DFT results

| Formula | Space group | Case | lab value | Method | Remark | Result |
|---|---|---|---|---|---|---|
| LaIr<sub>2</sub>Sb<sub>2</sub> | P4/nmm, no. 129 | - | - | r²SCAN | - | density 11.63 g/cm³; energy above competing phases 21 meV/atom; cohesive energy 5.41 eV/atom; states at Fermi level 0.59 per eV per atom |
| YGaI | P-3m1, no. 164 | - | - | r2SCAN+rVV10 | - | volume 29 Å³/atom |
| CuAu-ordered Ga2AsP | P-4m2 | - | - | r2SCAN+rVV10 | - | density 4.79 g/cm³; energy above competing phases 8 meV/atom; cohesive energy 3.64 eV/atom |
| rock-salt ZrC | Fm-3m | +3% biaxial strain in the (001) plane, other dimensions held | - | PET-OMAD-S (machine-learned potential) | - | lowest optical phonon at the zone centre (negative if imaginary) 318.9 cm⁻¹ |
| Ba4PbZr5O15 | P4/mmm | - | - | r²SCAN | - | formation energy -3.5 eV/atom |
| Li<sub>2</sub>Fe<sub>2</sub>MoO<sub>5</sub> | P1, no. 1 | - | - | r2SCAN+U | - | density 5.15 g/cm³; energy above competing phases 25 meV/atom |
| TiOF (titanium(III) oxyfluoride) | P2<sub>1</sub>/m, no. 11 | - | - | r2SCAN+rVV10 | - | bulk modulus 71 GPa |
| K2TlTaS4 | I-42m | - | - | HSE | - | calculated band gap 3.4 eV |
| Cs<sub>3</sub>BiCl<sub>6</sub> (cesium hexachlorobismuthate(III)) | P2<sub>1</sub>/c, no. 14 | - | Cs3BiCl6 (C2/c): density = 3.64 g/cm³ (298 K) | r2SCAN+rVV10 | - | density 3.60 g/cm³; energy above competing phases 34 meV/atom; cohesive energy 3.22 eV/atom |
| D022 niobium trialuminide | I4/mmm, no. 139 | - | - | GGA-PBEsol | - | lowest optical phonon at the zone centre (negative if imaginary) 173.8 cm⁻¹ |
| CaAu<sub>4</sub>Cd<sub>2</sub> | I4/mmm, no. 139 | - | - | r²SCAN | - | density 12.30 g/cm³; energy above competing phases -34 meV/atom; cohesive energy 3.05 eV/atom; states at Fermi level 0.27 per eV per atom |
| MnCl3 | Cc | - | - | r2SCAN+rVV10 | - | largest atomic moment 3.60 μB; magnetisation 0.00 T; lead of parallel spins over the best other order -7 meV per magnetic atom |
| half-Heusler lithium zinc arsenide | - | - | - | r²SCAN | - | volume 17 Å³/atom |
| Lu<sub>2</sub>NiBeB<sub>8</sub> | Amm2, no. 38 | - | - | r²SCAN | - | largest atomic moment 0.55 μB; magnetisation 0.09 T; size of the spin polarisation at Fermi level 42 %; lead of parallel spins over the best other order 28 meV per magnetic atom |
| Li<sub>6</sub>MgZrO<sub>6</sub> | R3, no. 146 | - | - | HSE | - | calculated least direct gap 6.93 eV |
| W<sub>2</sub>SSe<sub>3</sub> | P3m1, no. 156 | neutral vacancy on the sulfur sublattice, periodic cell with 24 atoms | - | HSEsol | - | calculated widest gap near the Fermi level 0.855 eV; calculated gap between filled and empty levels 0.855 eV |
| AlTeBr<sub>7</sub> | P2<sub>1</sub>3, no. 198 | - | - | r2SCAN+D4 | - | calculated band gap 2.8 eV |
| GaBNP | P3m1, no. 156 | - | - | GGA-PBE | - | shear modulus (Hill average) 116.4 GPa; Young's modulus (Hill average) 279.5 GPa; elastic constant C11 335.1 GPa; elastic constant C12 70.97 GPa; elastic constant C13 44.03 GPa |
| corundum-type gallia | - | - | Ga2O3 (R-3c): Young's modulus = 283.4 GPa (film, (0001) face, nanoindentation); Ga2O3 (β, C2/m): shear modulus = 88 GPa (Voigt average from measured single-crystal stiffnesses) | PET-OMAD-S (machine-learned potential) | - | shear modulus (Hill average) 92.55 GPa; Young's modulus (Hill average) 242.3 GPa; elastic constant C11 373.5 GPa; elastic constant C12 165.6 GPa; elastic constant C13 127.8 GPa; elastic constant C33 323.7 GPa |
| cubic perovskite CsCaCl3 | Pm-3m | - | - | HSE06@PBE | - | calculated band gap 6.7 eV |
| Co<sub>6</sub>NiPd | Pmm2, no. 25 | 1:1 superlattice | - | DFT-LDA | doubtful: it includes the strain energy of another functional's geometry | formation energy 0.1 eV/atom |
| SrNiCuSi | R3m, no. 160 | - | - | r²SCAN | - | share of sunlight that a flat surface absorbs 41 %; plasmonic quality −ε1/ε2 at 633 nm 0.47; reflectance at 633 nm 58 %; share of daylight that a film 10 nm thick passes 48 % |
| K3PtH6 | P-3m1 | - | - | r²SCAN | - | density 2.53 g/cm³; energy above competing phases 36 meV/atom; cohesive energy 2.64 eV/atom; states at Fermi level 0.12 per eV per atom |
| ZrTiO<sub>4</sub> (zirconium titanate) | F-43m, no. 216 | - | - | GGA-PBEsol | - | volume 27 Å³/atom |